First-principles data

NaScCl4 (Pbcn, No. 60) was studied in r2SCAN+rVV10 (remark: without LO-TO splitting), where its highest phonon wavenumber at q = 0 (without LO–TO splitting) equals 383 cm-1.

HfTiSb (P4/nmm) was studied in DFT-r2SCAN, where its N(E) within ~0.4 eV of EF equals 0.591 states/eV per atom.

Within r2SCAN with spin–orbit coupling, electrons in SbAsO4 (P21/m) is found to have a S (600 K, doping 1e+18 cm⁻³) of -716 uV/K, a S (600 K, doping 1e+19 cm⁻³) of -518 uV/K, a S (600 K, doping 1e+20 cm⁻³) of -323 uV/K and a S (600 K, doping 1e+21 cm⁻³) of -146 uV/K.

Within evGW0@r2SCAN, BaCaSn2O6 (P4/mmm, No. 123) is found to have a theoretical smallest valence-to-conduction band gap at the same k-point of 3.603 eV.

KNaHfCl6 (P-31c, No. 163) was studied in r2SCAN+rVV10, where its theoretical spin-orbit-corrected direct band-gap energy equals 4.73 eV.

Au2AgIn (I4/mmm) was studied in DFT-r2SCAN, where its mean Bader basin volume V_Bader of Au equals 20.6 Å³, its mean Bader basin volume V_Bader of Ag equals 16.4 Å³ and its mean Bader basin volume V_Bader of In equals 16.1 Å³.

Within r2SCAN+rVV10, O2F (Cm) is found to have an effective electron mass at 5° to the [101] direction of 0.77 mₑ and an effective electron mass at 17° to the [10−1] direction of 6.2 mₑ.

Within revPBE+D3, Bi12GeO20 (I23) is found to have a high-frequency dielectric constant of 6.38.

Na2MnSnSe4 (I-4) was studied in r2SCAN+rVV10, where its theoretical band gap equals 1.56 eV.

A random substitutional alloy of Hf2Si0.5Ni0.5 (I4/mcm, No. 140) was studied in DFT-r2SCAN, where its atomic volume equals 18.2 Å3/atom.

Within r2SCAN+D3(BJ), C3H5Br5NNb (Pna21, No. 33) is found to have a ρ of 3.110 g cm⁻³, a mean distance to the closest neighbouring atom of 1.641 angstrom, a unit cell dimension a of 14.04 angstrom, a b-axis lattice constant of 10.01 angstrom, a c-axis lattice parameter of 8.325 angstrom and a mean radius of the first coordination shell around the bromine site of 2.487 angstrom.

Within DFT-r2SCAN, TlBa2NpF8 (I-4m2, No. 119) is found to have an unsigned on-site spin magnetic moment (Np, w/ SOC) of 3.42 Bohr magnetons.

Sc4FeGa12 (Im-3m, No. 229) was studied in DFT-r2SCAN, where its total magnetic moment per atom equals 0.10 μB/atom.

Within DFT-r2SCAN, Rb2VTeSe2 (C2/m, No. 12) is found to have a paramagnetic Curie temperature θp of -283 K.

Within HSE06 with spin–orbit coupling, CuCd2GaS4 (Cm, No. 8) is found to have a Seebeck coefficient α at 600 K without doping of -639 uV/K and a Seebeck coefficient α at 900 K without doping of -438 uV/K.

NiRh4Pt4 (I4/mmm, No. 139) was studied in DFT-r2SCAN, where its L* equals 90, its CIELAB a* (+ red, − green) equals 0.00, its yellowness (b*) equals 3 and its CIELAB chroma C* equals 3.

Within DFT-r2SCAN, Zr6IrSn2 (P-62m) is found to have an absorption cross section per unit volume of a small sphere in water from 400 to 700 nm of 16 μm²/μm³ and an absorption cross section per unit volume of a small sphere in water from 700 to 1350 nm of 5.1 μm²/μm³.

the CuPt-ordered GaAlAs2 (11-20) surface was studied in the study of adsorption in HSE06 (starting from r2SCAN's structures), where its C adsorption energy (HSE06) equals 4.19 eV.

TiAl(101)/WO3(010) was studied in r2SCAN+rVV10 (remark: this method failed its lab check), where its W_sep equals 2.60 J m⁻², its Wad (capped at 2γ_metal) equals 2.60 J m⁻² and its contact angle θ equals 74 °.

KNbO3 (Amm2, No. 38) was studied in DFT-r2SCAN, where its atomic volume equals 13.0 Å3/atom. In experiments on it, the volume is 12.94 Å³/atom (diffraction).

the Ta5W4C10 (1-14) surface (P-1, No. 2) was studied in DFT-r2SCAN, where its surface energy σ equals 1.57 J m⁻².

Within DFT-r2SCAN, SrCu2ZnGa (Imm2, No. 44) is found to have a real dielectric function ε1(633 nm) of -18 and an imaginary part of the dielectric constant at a wavelength of 633 nm of 18.

Within DFT-r2SCAN, Sr10Cu5WMo4O30 (C2/m) is found to have an energy above the ground-state hull of 39 meV/atom, a crystal binding energy relative to isolated atoms of 5.48 eV/atom, a ρ of 6.03 g cm⁻³ and a ΔEf with SOC of -2.417 eV/atom.

Within DFT-r2SCAN, perovskite-type Mn4C (remark: doubtful) is found to have a speed of sound (longitudinal, polycrystalline) of 5.052 km/s, a polycrystalline shear wave velocity of 2.518 km/s and an elastic Debye temperature θD of 365.1 K.